Calculated properties

* Mo2P3 (P-6m2): DFT (r2SCAN) bulk modulus B 180 GPa
* Au3GaBi2 (Imm2): DFT (r2SCAN) bulk modulus B 82 GPa
* Tm$_{2}$Al$_{3}$Si$_{2}$ (C2/m): DFT (r2SCAN) bulk modulus B 97 GPa
* Ga$_{4}$As$_{3}$Se (I$\bar{4}$2m): r2SCAN+rVV10 bulk modulus B 54 GPa
* Zn$_{2}$InAl$_{2}$ (I4/mmm): DFT (r2SCAN) bulk modulus B 68 GPa
* Y$_{2}$Pt$_{3}$ZnSi$_{4}$ (P$\bar{4}$m2): DFT (r2SCAN) bulk modulus B 151 GPa
* AuInP2 (C2/m): DFT (r2SCAN) bulk modulus B 66 GPa
* Bi12SiO20 (I23): DFT (r2SCAN) bulk modulus B 63 GPa; vs measured: bulk modulus 63 GPa (powder, synchrotron X-ray diffraction under pressure)
* Ba2YCu4O8 (Cmmm): DFT (LDA) bulk modulus B 138 GPa; vs measured: bulk modulus 112 GPa (powder, X-ray diffraction)
* orthorhombic MnCoSi (Pnma): DFT (r2SCAN) bulk modulus B 168 GPa
* GeSi$_{2}$S$_{6}$ (Fdd2): r2SCAN+rVV10 bulk modulus B 25 GPa
* Sc2FeCuCo4C2 (I4/mmm): DFT (r2SCAN) bulk modulus B 216 GPa